First-principles data

When Y2NiRh2Si3 (Amm2) is calculated with DFT (r2SCAN), the volume per atom is 16.9 Å³/atom.
When LiCaLaTeO6 (Pc) is calculated with DFT (r2SCAN), the ρ is 5.54 g/cc, the energy relative to competing phases is 6 meV/atom and the atomisation energy per atom is 5.24 eV per atom.
When Rb2CdGeTe4 (I-42m) is calculated with DFT (r2SCAN), the largest eigenvalue of κ_lat (r2SCAN, phonon BTE, T = 300 K) is 1.20 W/m·K.
We ran PET-OMat-S (machine-learned potential) on HfTa2Cu3Zn6 (Cmm2) (remark: without LO-TO splitting) and found that its highest phonon wavenumber at q = 0 (without LO–TO splitting) is 197 cm^-1.
We ran DFT (r2SCAN) on YPt4Ga2 (P42/mnm) and found that its yttrium electric field gradient (Vzz) is 4.42 ×10²¹ V/m², its asymmetry parameter η of the Y EFG tensor is 0.28, its gallium electric field gradient (Vzz) is 6.19 ×10²¹ V/m², its asymmetry parameter η of the Ga EFG tensor is 0.53, its unsigned quadrupole coupling constant (QCC) of Ga is 25.6 MHz and its highest Ga NQR frequency is 13.4 MHz.
We ran r2SCAN+rVV10 on CsTlCuCl4 (P21/m) and found that its energy above the convex hull is 35 meV/atom, its atomisation energy per atom is 3.16 eV per atom, its ρ is 4.44 g/cc and its formation energy per atom including spin-orbit coupling is -1.343 eV per atom.
Measurements on NdNiO3 (insulating perovskite, P21/c) find a band gap of 0.2 eV (optical measurement). When orthorhombic NdNiO3 is calculated with r2SCAN+U (remark: 4f levels left out), the calculated band gap is 0.00 eV.
When NbNiP2 (Pnma) is calculated with DFT (r2SCAN), the plasma frequency is 2.74 eV, the Fermi velocity vF (rms) is 3.65 ×10⁵ m/s, the ρ0λ product is 26.2 ×10⁻¹⁶ Ω m², the lowest plasma frequency ωp is 2.42 eV, the maximum plasma energy ħω_p is 3.03 eV and the best-axis ρλ is 22.6 ×10⁻¹⁶ Ω m².
We ran DFT (r2SCAN) on V11Ir (Immm) and found that its volume-normalized absorption cross section of a small nanosphere in water (400–700 nm) is 10 μm²/μm³ and its volume-normalized absorption cross section of a small nanosphere in water (700–1350 nm) is 4.7 μm²/μm³.
We ran rev-vdW-DF2 on TiMo3S6Te2 (P3m1) (using the ZrMo3S6Te2 cell parameters) and found that its net magnetization is 0.01 μB per atom.
We ran r2SCAN+D3(BJ) on MgPd2Ag (Fm-3m) and found that its volume per atom is 15.5 Å³/atom.
We ran r2SCAN with HSE06 band edges on Tb_Cd in CdSiAsP (Cc) (growth conditions most conducive to defect formation) and found that its E_form (EF at midgap) is 1.87 eV.
Experimentally, OsSbSe (P21/c) has a density of 10.89 g/cm³ (arsenopyrite type, 298 K, X-ray density). When OsSbSe (P21/c) is calculated with DFT (r2SCAN), the G-modulus is 98.2 GPa, the elastic modulus is 241 GPa, the lateral contraction ratio ν is 0.23, the ρ is 10.7 g/cc, the B is 146 GPa and the universal anisotropy index (5G_V/GR + KV/KR − 6) is 0.31.
We ran DFT (r2SCAN) on CsPdSe (P21/c) and found that its G-modulus is 10 GPa and its elastic modulus is 26 GPa.
We ran hybrid DFT (HSE06) on Ti2Ag (I4/mmm) (-2% [100] uniaxial strain) and found that its lowest zone-center optical phonon frequency (negative if imaginary) is 125.9 cm^-1.
When CsBiMn2Br8 (R32) is calculated with hybrid DFT (HSE06), the magnitude of the largest Mn magnetic moment within atomic spheres is 4.36 μ_B.
When V2CrAl (P4/mmm) is calculated with DFT (r2SCAN), the CIELAB lightness L* is 80, the CIELAB a* is 1, the b* (CIELAB color) is 3 and the colour coordinate C* (CIELAB) is 3.
We ran G0W0 from r2SCAN, with spin-orbit coupling where it matters, at 300 K on InAl7N8 (Cm) and found that its m*_DOS (holes, G0W0) is 2.63 m₀.
When Rh6In5Ga (Cmmm) is calculated with DFT (r2SCAN), the average interband ε₂ between 800 and 2500 nm is 20.
When Mn3Pd (P-4m2) is calculated with DFT (r2SCAN), the net magnetization is 0.00 μB per atom.
When VWF6 (R-3) is calculated with r2SCAN+U, the electron DOS effective mass is 3.0 m₀, the effective density of states for electrons at room temperature is 1.3e+20 cm^-3, the separation between the lowest conduction band and the next one of the same spin is 3.04 eV, the absolute energy difference between the majority- and minority-spin conduction band edges is 1.81 eV, the mh* is 12 m₀ and the effective hole mass for density of states calculations is 20 m₀.
When K2HBr (Pnma) is calculated with r2SCAN+rVV10 shifted to the HSE06 gap, the refractive index along the a axis at 589 nm is 1.63, the b-axis refractive index at 589 nm is 1.63 and the nc(589 nm) is 1.62.
When SrLa2Se4 (I-42d) is calculated with hybrid DFT (HSE06), the calculated smallest valence-to-conduction band separation at the same k-point is 2.66 eV and the calculated E_gap with SO coupling is 2.50 eV.
We ran r2SCAN with spin–orbit coupling on Sc6VBi2 (P-62m) and found that its V orbital moment for magnetization along the c axis is -0.022 μ_B and its orbital moment of V for a-axis magnetisation is -0.025 μ_B.